Computed values

HSE12 run on CuAuSrGe2 (I-4m2), +2.25% biaxial strain in the (001) plane, other dimensions held finished: min. optical phonon freq. at Γ (imag. as negative) = 35.93 cm⁻¹
r2SCAN+rVV10 run on Ba3InP3 (Pnma) finished: mean Bader charge on barium atoms = 1.32 e, mean Bader charge on indium atoms = 0.69 e, mean Bader charge on phosphorus atoms = -1.55 e
PBEsol+U run on thortveitite-type Mn2P2O7 (C2/m) finished: static dielectric constant ε0 = 9.8 [experimental value: static permittivity = 7.34 (powder, microwave dielectric measurement)]
r²SCAN run on Sn2Ir2Zn (P-3m1) finished: N(E) within ~0.2 eV of EF = 0.353 states/eV per atom
r2SCAN with HSE06 band edges run on CdCu2SiTeSe3 (Cm), P substituting for Si finished: zero-phonon line for hole capture in charge state 0 = 0.92 eV, reorganization energy for hole capture by the q = 0 defect = 0.20 eV, mean phonon energy ħω for hole capture at q = 0 = 19 meV, Huang–Rhys factor S (lower bound, hole capture, q = 0) = 10.6, classical hole capture barrier (q = 0) = 0.66 eV, PL peak position for radiative hole capture by the 0 charge state = 0.72 eV
HSE run on ZnSnSSe (P3m1), +1% biaxial strain in the (0001) plane finished: computed direct band gap = 1.538 eV, hole eff. mass (directional harmonic avg.) = 0.402 m_e
r²SCAN run on Mg4B6O13 (I-43m) (remark: signs depend on the cell's orientation) finished: linear electrooptic coefficient r41 (electronic only) = -0.56 pm/V
r²SCAN run on RuV2Ta (F-43m) finished: Ta 5d partial density of states at the Fermi level per eV per Ta atom = 0.34, V 3d partial density of states at the Fermi level per eV per V atom = 0.64, Ru 4d partial density of states at the Fermi level per eV per Ru atom = 0.23
r²SCAN run on Bi2CaSrBa2 (P-4m2) finished: transverse sound velocity vt of the polycrystalline aggregate = 1.558 km/s, Debye temperature ΘD from the average sound velocity = 149.5 K
optB86b-vdW run on AlSiCN (Pmn21) finished: E_f = -0.87 eV/atom
EAM (force field) run on CuCo2Zr3 (P4/mmm) (remark: without LO-TO splitting) finished: ω_max(Γ) = 225 cm⁻¹
MACE-MPA-0 (machine-learned potential) run on Ag7Cu (P4/mmm) (remark: without LO-TO splitting) finished: ω_max(Γ) = 171 cm⁻¹
BLYP run on ZnHo2BaO5 (Pnma) finished: electronic part of the relative permittivity (εel) = 4.40
r2SCAN and r2SCAN+rVV10 run on BaPdTe (P63/mmc) finished: static dielectric constant ε0 = 16.2
r2SCAN+rVV10 with HSE06 band edges run on Bi6SiTe10 (R-3m), missing Te atom, site 6c at 0 0 0.18 (remark: further charges may be stable; By its imaginary polar vibration the perfect crystal would distort at 0 K, and these numbers are for the undistorted form) finished: unpaired electron count at charge +2 = 0.00, unpaired electron count at charge +1 = 1, unpaired electron count at charge 0 = 0.00, unpaired electron count at charge -2 = 0.00
r2SCAN+U run on MnCoAsO6 (C2/c) finished: hole mass 7° off the ab-plane normal = 2.7 m_e, hole effective mass along the b axis = 8.0 m_e, hole eff. mass (7° from a) = 8.3 m_e
r2SCAN with HSE06 band edges run on hexagonal zinc metatitanate, N substituting for O (remark: further charges may be stable) finished: (3+/0) CTL above the VBM = 1.62 eV, (3+/0) CTL below the CBM = 3.14 eV, (0/−) CTL above the VBM = 1.81 eV, (0/−) CTL below the CBM = 2.95 eV
r²SCAN run on BiRhAs (P2_1/c) finished: absorptive part of the interband relative permittivity at 3 eV = 27, absorptive part of the interband relative permittivity at 5 eV = 9.2
r2SCAN+rVV10 run on MgYTlBr6 (P-31c) finished: Tl 6s orbital occupancy per atom = 2.0, band center ε_6s − E_VBM of occupied Tl states = -3.25 eV, Tl 6p orbital occupancy per atom = 0.8, Y 4d orbital occupancy per atom = 1.7, Br 4p orbital occupancy per atom = 5.5, band center ε_4p − E_VBM of occupied Br states = -1.85 eV
r²SCAN run on Ga4Ni2Ti3 (C2/m) finished: volume dependence of the magnetic moment, ∂ln m/∂ln V = 3.98, incompressibility K = 137 GPa
r2SCAN+D4 run on SbAsP6 (R3) finished: frequency of the highest optical mode at Γ in the computed cell = 417.0 cm⁻¹, energy relative to the composition-weighted average of AsP3 and SbP3 in their R3 forms = 8.766 meV atom⁻¹
r²SCAN run on orthorhombic perovskite calcium ruthenium trioxide finished: shear modulus = 83 GPa, Young modulus = 219 GPa
r²SCAN run on Al5Co2Ho3 (P4/mbm) finished: cell volume per atom = 18.1 Å³/atom
r²SCAN run on AuCu2Sc (Pmmn) finished: density of electronic states at εF = 0.43 per eV per atom
r2SCAN+rVV10 run on AuZn2Ge (P63/mmc) finished: computed band gap = 0.00 eV
r²SCAN run on SnPd2Y2 (Cmmm) finished: σ_abs/V for a small spherical nanoparticle in water at λ = 400–700 nm = 17 μm²/μm³, σ_abs/V for a small spherical nanoparticle in water at λ = 700–1350 nm = 6.8 μm²/μm³
r2SCAN+rVV10 run on Ni2FrTe3 (P-3m1) finished: E_f = -0.45 eV/atom
r²SCAN run on ZnLa2As4 (I-4m2) finished: cell volume per atom = 23.9 Å³/atom
r2SCAN+rVV10 run on C7H3ClN4 (P2_1/c) finished: electron DOS effective mass = 5.5 m_e, effective density of states at the conduction band edge at 300 K = 3.2e+20 cm⁻³, energy offset of the second conduction band from the first = 0.00 eV, effective mass of holes = 3.0 m_e, hole DOS effective mass = 3.4 m_e, valence band effective density of states Nv at 300 K = 1.5e+20 cm⁻³
r²SCAN run on Pb2Ge3HgTe6 (C2/m) finished: average nearest-neighbor distance at the 6-coordinate Ge site = 3.006 Å
r2SCAN+rVV10 run on Co2CuIn7 (I4/mmm) finished: E_f = 0.00 eV/atom
r²SCAN run on RhY2GeSi (C2/m) finished: shear modulus = 67.7 GPa, Young modulus = 167 GPa, negative ratio of transverse to axial strain = 0.23, density = 6.33 g cm⁻³, incompressibility K = 105 GPa, universal anisotropy index (5G_V/GR + KV/KR − 6) = 0.12